First-principles data

Formula	Space group	Case	Theory	Remark	Result	measured
Cu$_2$HgSnSe$_3$S	Cm	Al substitutional on Sn	r2SCAN with HSE06 band edges	-	acceptor ionization energy (0/−) 0.07 eV; (0/−) thermodynamic transition level below the conduction band edge 0.34 eV	-
NaCdZn$_2$F$_7$	Imma	-	r2SCAN meta-GGA	-	electric field gradient V$_{zz}$ at Na -0.78 ×10²¹ V/m²; asymmetry parameter η of the Na EFG tensor 0.23; abs(C$_Q$) for Na 1.97 MHz; highest ν$_{NQR}$(Na) 0.992 MHz; electric field gradient V$_{zz}$ at Cd -8.17 ×10²¹ V/m²; asymmetry parameter η of the Cd EFG tensor 0.43	-
Au2Zn2Sb	I4/mmm	-	r2SCAN meta-GGA	-	gold 5d density of states at the Fermi energy per eV per gold atom 0.087; zinc 3d density of states at the Fermi energy per eV per zinc atom 0.006; antimony 5s density of states at the Fermi energy per eV per antimony atom 0.021; antimony 5p density of states at the Fermi energy per eV per antimony atom 0.84	-
Sc2RuPdC	P4/mmm	-	r2SCAN meta-GGA	-	average QTAIM charge of Sc 1.67 e; average QTAIM charge of Ru -0.31 e; average QTAIM charge of Pd -1.39 e; average QTAIM charge of C -1.63 e	-
Th$_3$Ir$_2$Ge$_4$	C2/m	193Ir Mössbauer parameters	r2SCAN meta-GGA	-	Ir IS vs. Ir metal 0.71 mm/s	-
Bi5CuS8	C2	-	r2SCAN meta-GGA	-	hull distance 11 meV/atom; cohesion energy 3.18 eV atom⁻¹; density 6.54 g/cm^3; ΔE$_f$ with SOC -0.290 eV atom⁻¹	-
Sr2Pd3O8	R-3m	electrons	r2SCAN+SOC	The undoped crystal's own electrons and holes change the coefficient by 10 μV/K or more up to 10¹⁸ per cm³ at 600 K and up to 10¹⁹ at 900 K, and the second set's often at heavier doping and lower temperature too. Those values hang on the gap, and on giving electrons and holes the same relaxation time. r2SCAN usually makes a gap too narrow. HSE06 gives these bands a gap of 2.35 eV	highest power factor normalised by the relaxation time at 300 K 22 ×10¹⁰ W/(m K² s); highest power factor normalised by the relaxation time at 600 K 28 ×10¹⁰ W/(m K² s); highest power factor normalised by the relaxation time at 900 K 30 ×10¹⁰ W/(m K² s)	-
CaMnSe$_2$	P$\bar{3}$m1	-	r2SCAN meta-GGA	-	abs(C$_Q$) for Mn 1.23 MHz; highest ν$_{NQR}$(Mn) 0.369 MHz; electric field gradient V$_{zz}$ at Se 0.50 ×10²¹ V/m²; asymmetry parameter η of the Se EFG tensor 0.47	-
Pd$_2$AgSb	P4/mmm	-	RPA@r2SCAN	-	formation energy per atom -0.3 eV atom⁻¹	-
Ca$_2$Pd$_4$GaAl$_3$	P$\bar{4}$m2	-	r2SCAN meta-GGA	-	interband ε$_2$ at 0.5 eV 100; interband ε$_2$ at 0.75 eV 70; interband ε$_2$ at 1 eV 42; interband ε$_2$ at 1.25 eV 20; interband ε$_2$ at 1.5 eV 16; interband ε$_2$ at 2 eV 9.4	-
La$_2$Ta$_3$O$_8$S$_2$	Pnnm	La vacancy, site 4g at 0.21 0.34 0, in the growth that favours it most	r2SCAN with HSE06 band edges	-	formation energy with the Fermi level at midgap 0.24 eV	-
ramsdellite TiO$_2$ (100) surface	Pnma	9.4 Å film	MS2	-	theoretical E$_g$ (direct) 3.291 eV	bulk TiO2 (anatase, I41/amd): smallest direct gap 3.98 eV (experiment quoted from earlier work)
moganite (SiO2)	C2/c	P on Si's site, site 8f at 0.17 0.25 0.15	r2SCAN with HSE06 band edges	-	emission FWHM at 300 K for hole capture in charge state -1 0.94 eV	-
BaSr$_2$CaS$_4$	P2/m	-	r2SCAN+rVV10 shifted to the HSE06 gap	-	n$_∞$ 2.10; electronic dielectric constant 4.42; index of refraction n for 589 nm light 2.19; Δn(λ → ∞) 0.003; refractive-index anisotropy at 589 nm 0.005; Abbe value 17	-
C10H16N2O8Pd	P1	-	r2SCAN+rVV10	-	electron effective mass 27.00 m_e	-
TlSrUBr$_6$	P$\bar{3}$1c	-	r2SCAN+U	-	theoretical min. direct gap 2.42 eV; theoretical E$_g$^SOC 1.89 eV	-
Sc$_3$InC$_2$	P6$_3$/mmc	-	r2SCAN meta-GGA	-	scandium 3d density of states at the Fermi energy per eV per scandium atom 0.17; indium 5s density of states at the Fermi energy per eV per indium atom 0.082; indium 5p density of states at the Fermi energy per eV per indium atom 0.57; carbon 2p density of states at the Fermi energy per eV per carbon atom 0.21	-
BaSm$_2$PtO$_5$	P4/mbm	-	r2SCAN meta-GGA	-	average vibrational frequency of the barium atoms 92 1/cm; average vibrational frequency of the samarium atoms 143 1/cm; average vibrational frequency of the platinum atoms 158 1/cm; average vibrational frequency of the oxygen atoms 383 1/cm	-
Ba$_2$ZnSnSe$_5$	Cmc2$_1$	-	r2SCAN+rVV10 shifted to the HSE06 gap	-	n$_∞$ 2.72; electronic dielectric constant 7.39; index of refraction n for 589 nm light 2.83; Δn(λ → ∞) 0.051; refractive-index anisotropy at 589 nm 0.268; threshold energy for direct absorption of 1 per micrometer 0.78 eV	-
K$_2$MgBe$_2$Se$_4$	C2/m	-	r2SCAN shifted to the HSE06 gap	-	threshold energy for direct absorption of 1 per micrometer 3.84 eV; theoretical absorption edge offset above E$_g$ 0.21 eV; threshold energy for direct absorption of 10 per micrometer 4.71 eV; α$_{direct}$ at λ = 589 nm 0.00 per μm; ideal solar cell efficiency η (thickness L = 0.5 μm, direct absorption) 0.2 %	-
Fe$_2$PtAl$_3$ (110) surface	P4/mmm	8.2 Å film	PBEsol+DMFT	-	maximum long-time d-shell magnetic moment in the paramagnetic phase 1.468 μB; maximum instantaneous local moment of a d shell 2.100 μB; mass enhancement m*/m 2.692	-
Ba$_4$Sb$_2$O	I4mm	-	r2SCAN+rVV10	-	hole eff. mass (ab plane) 0.25 m_e; hole effective mass along the c axis 2.7 m_e	-
amorphous 82.4ZrO$_2$–17.6La$_2$O$_3$ (mol%)	-	-	r2SCAN meta-GGA	a learned potential made the glass	static dielectric constant 25.4	-
stibnite Sb$_2$S$_3$	Pnma	antisite Sb on the S sublattice, site 4c at 0.38 0.25 0.56	HSE06 hybrid DFT	-	(3+/+) thermodynamic transition level above the valence band edge 0.75 eV; (3+/+) thermodynamic transition level below the conduction band edge 1.08 eV; (+/−) thermodynamic transition level above the valence band edge 1.09 eV; (+/−) thermodynamic transition level below the conduction band edge 0.74 eV	-